LiNpClF4 in C2/m, monoclinic was studied in r2SCAN+U, where its Bader partial charge averaged over Li sites equals 0.92 e, its Bader partial charge averaged over Np sites equals 2.76 e, its Bader partial charge averaged over Cl sites equals -0.65 e and its Bader partial charge averaged over F sites equals -0.76 e.
BaCu4S3 in Pnma was studied in r²SCAN, where its barium 5p occupation number per atom equals 6.0, its barycentre of the filled part of the Ba 5p band referenced to the valence band edge Ev equals -13.58 eV, its copper 3d occupation number per atom equals 9.8, its barycentre of the filled part of the Cu 3d band referenced to the valence band edge Ev equals -2.59 eV, its sulfur 3p occupation number per atom equals 5.1 and its barycentre of the filled part of the S 3p band referenced to the valence band edge Ev equals -4.18 eV.
Within r²SCAN, WMo in P21/m is found to have a bulk modulus B of 297 GPa.
Within G0W0@r2SCAN, PbNi2Re2TeO14 in P3, trigonal (start: r²SCAN) is found to have a r2SCAN+G0W0 band gap of 3.03 eV, a smallest same-spin direct gap from G0W0 on top of r²SCAN of 3.12 eV, a splitting between majority- and minority-spin conduction band minima in r²SCAN-based G0W0 of 0.00 eV and a quasiparticle spin splitting of the VB edge in r²SCAN-based G_0W_0 of 0.12 eV.
Within r2SCAN+rVV10, a (101) slab of barium trisulfide in P-421m, tetragonal (S-terminated, with Ba beneath) is found to have an E_surf of 0.51 J m⁻².
LaMg3 in Fm-3m, cubic was studied in r²SCAN, where its r2SCAN logarithmically averaged phonon energy ħω_log equals 13.5 meV and its electron–phonon coupling constant times mean square phonon energy equals 90 meV².
Within r2SCAN+rVV10, amorphous Sb20Ge15Se65 (remark: a learned potential made the glass) is found to have a volumetric mass density of 4.70 g/cc.
Within GGA-PBEsol, Au2Co2TeO6 in C2/m, monoclinic (lattice fixed to that of Ag2Co2TeO6) is found to have a magnetic moment of 0.53 μB/atom.
Within r2SCANh, half-Heusler LiCdP in F-43m is found to have a formation energy of -0.59 eV atom⁻¹.
Within r²SCAN, CdHg3STe3 in Amm2, orthorhombic (biaxially strained by +1% in the (001) plane) is found to have a strain energy of 0.707 meV atom⁻¹ and an average in-plane stress (tensile positive) of 0.342 GPa.
SrMnF6 in Fm-3m, cubic was studied in r2SCAN+U, where its energy offset of the next same-spin conduction band equals 0.00 eV, its valence-band hole effective mass equals 15 m0, its mh* (DOS) equals 30 m0, its Nv at room temperature equals 4.1e+21 cm^-3 and its splitting between the top valence band and the next same-spin band equals 0.00 eV.
Within r²SCAN, Fe2InSi in P4/mmm (remark: doubtful: it relaxed to a cell whose proportions differ from the given one's by over 8%) is found to have a bulk modulus B of 130 GPa.
MnGaTaO6 in P42nm, tetragonal was studied in r2SCAN+U, where its basal-plane hole effective mass equals 1.6 m0 and its hole effective mass along the c axis equals 2.0 m0.
Y3Cu4Al2 in C2/m, monoclinic was studied in r²SCAN, where its Bader partial charge averaged over Y sites equals 1.64 e, its Bader partial charge averaged over Cu sites equals -1.47 e and its Bader partial charge averaged over Al sites equals 0.49 e.
Within r²SCAN, Ni3Zn2Ga in P-3m1, trigonal is found to have a formation energy of -0.30 eV atom⁻¹.
Measurements on CO2 (Pa-3) at ambient pressure find a volume of 14.82 Å³/atom (150 K, diffraction). Within LDA, carbon dioxide in P42/mnm, tetragonal (P = 2 GPa) is found to have a mean atomic volume of 11.0 A^3/atom.
MgW4O12 in P1 was studied in r2SCAN+U, where its total spin mag. moment incl. SO coupling equals 0.73 μB per formula unit.
Within r²SCAN, Au4Zn5Al in C2/m, monoclinic is found to have an unscreened Drude plasma energy of 7.78 eV, a lowest unscreened intraband plasma energy over electric-field directions of 6.89 eV, an energy of the lowest-lying plasmon of 11.73 eV, a localized surface plasmon resonance quality factor −ε1/ε2 at 633 nm of 1.2, a solar energy absorption of an opaque layer of 19 % and a T_vis of a 10 nm film of 20 %.
CuVO4 in Imma, orthorhombic (calculated at 300 K) was studied in r2SCAN+rVV10, where its frequency at 50% cumulative lattice thermal conductivity equals 116 cm^-1 and its frequency at 90% cumulative lattice thermal conductivity equals 292 cm^-1.
Measurements on Gd2O3 (Ia-3) find a density of 7630 kg/m³, or 7.63 g/cm³. hexagonal Gd2O3 in P-3m1 was studied in r²SCAN, where its formation energy relative to the convex hull equals 30 meV atom⁻¹, its cohesive energy of the solid equals 7.00 eV atom⁻¹ and its crystal density equals 8.48 g/cc.
BaInSn3 in Cmcm was studied in r²SCAN, where its Vzz at the Ba nucleus equals -4.04 ×10²¹ V/m², its EFG asymmetry parameter η at the Ba site equals 0.20, its magnitude of e²qQ/h at the Ba site equals 23.0 MHz, its highest nuclear quadrupole resonance frequency of barium equals 11.6 MHz, its Vzz at the In nucleus equals -3.52 ×10²¹ V/m² and its EFG asymmetry parameter η at the In site equals 0.10.
Cs2U2O5F2 in C2/m, monoclinic was studied in r2SCAN+U, where its effective mass of electrons equals 4.50 m0.
Zn on Ga's site in GaF3 in R-3c was studied in DD-RSH-CAM (remark: further charges may be stable), where its transition level ε(−/0) measured from the VBM equals 4.01 eV and its transition level ε(−/0) measured down from the CBM equals 8.07 eV.
Within r2SCAN+rVV10 with HSE06 band edges, the Te_I defect in rubidium triiodide in Pnma, orthorhombic (4c position, (x, y, z) = (0.13, 0.25, 0.54), μi fixed by equilibrium with the crystal's decomposition products) (remark: further charges may be stable) is found to have a formation energy with the Fermi level at midgap of 1.18 eV.